composition	volume of the unit cell (measured)
Ca2AuN (Cmcm, Z = 4, diffraction)	318.2 Å³, or 19.89 Å³ per atom
AgMo2P3O13 (P21/c, 76 atoms per cell, diffraction)	995.9 Å³, or 13.10 Å³ per atom
FeBe2 (MgZn2 type, P63/mmc, 12 atoms per cell)	105 Å³, or 8.75 Å³ per atom
C7H4F2N2 (P-1, 30 atoms per cell, 150 K, diffraction)	339.6 Å³, or 11.32 Å³ per atom
SrPt4Ge12 (filled skutterudite, Im-3, 34 atoms per cell)	647.4 Å³, or 19.04 Å³ per atom
Tl2TeS3 (Pnma, 24 atoms per cell, 293 K, diffraction)	657.9 Å³, or 27.41 Å³ per atom
Ba3Ta6Si4O23 (P-62m, Z = 1, diffraction)	542.9 Å³, or 15.08 Å³ per atom
Ba4GeAs4 (P-43n, Z = 8, single crystal, X-ray diffraction)	2416 Å³, or 33.56 Å³ per atom